crystal	symmetry	case	method	MLIP-BTE fraction of phonon thermal conductivity arising from intermode tunneling at 300 K [%]	fractional four-phonon scattering rate Γ_4/Γ_tot of heat-carrying phonons at 300 K from the Boltzmann transport equation (BTE) using an ML interatomic potential [%]	thermal-conductivity-weighted median phonon mean free path at 300 K from the BTE with a machine-learning interatomic potential [nm]	κ_lat (a axis, 300 K, MLIP-BTE) [W/m·K]	lattice thermal conductivity along the b axis at 300 K from the Boltzmann transport equation with a machine-learning potential [W/m·K]	MLIP-based BTE lattice thermal conductivity along c at 300 K [W/m·K]	experimental value
Ba3PbMn3O10	Cmc21	temperature: 300	Boltzmann equation in PET-OMat, on a structure that the potential relaxed and DFT didn't	37.37	13.2	4.9	1.29	0.65	1.16	-
Ca2HfO4	Pbam	temperature: 300	Boltzmann equation in PET-MAD, on a structure that the potential relaxed and DFT didn't	5.61	6.3	18.9	6.01	4.65	12.76	-
O6 Sb2 Zn1	P-31m	temperature: 300	Boltzmann equation in PET-MAD, on a structure that the potential relaxed and DFT didn't	4.71	11.9	21.3	8.28	8.28	4.65	-
Hg2GeTe4	I-4	temperature: 300	Boltzmann equation in PET-MAD, on a structure that the potential relaxed and DFT didn't	4.66	15.0	74.5	1.16	1.16	0.81	thermal conductivity 1 W/(m K) (polycrystal, 323 K, less the electrons' part)
Al1 Cd1 In1 Sb4 Si1	I-4	temperature: 300	Boltzmann equation in PET-MAD, on a structure that the potential relaxed and DFT didn't	0.58	13.8	334.2	10.06	10.06	8.35	-
Te2 Th1	P-3m1	temperature: 300	Boltzmann equation in PET-MAD, on a structure that the potential relaxed and DFT didn't	0.38	8.6	63.5	9.04	9.04	0.52	-
YRhTeO6	P312	temperature: 300	Boltzmann equation in PET-MAD, on a structure that the potential relaxed and DFT didn't	1.42	3.1	47.4	14.35	14.35	9.16	-
Cd1 Sb4 Zn1	P212121	temperature: 300	Boltzmann equation in PET-MAD, on a structure that the potential relaxed and DFT didn't	2.63	10.8	131.5	3.08	3.11	2.43	-
Bi1 Hf1 In1 Ni2 Zr1	R3m	temperature: 300	Boltzmann equation in PET-MAD, on a structure that the potential relaxed and DFT didn't	1.00	4.0	52.1	8.65	8.65	8.01	-
LiCdGa3As4	P-43m	temperature: 300	Boltzmann equation in PET-MAD, on a structure that the potential relaxed and DFT didn't	1.16	11.1	125.3	11.06	11.06	11.06	-
O6 Sr3 U1	R-3	temperature: 300	Boltzmann equation in PET-OMat, on a structure that the potential relaxed and DFT didn't	6.33	3.8	59.4	4.93	4.93	4.43	-
As1 B1 Ge3 Si3	R3m	temperature: 300	Boltzmann equation in PET-MAD, on a structure that the potential relaxed and DFT didn't	0.29	4.5	443.3	45.14	45.14	47.06	-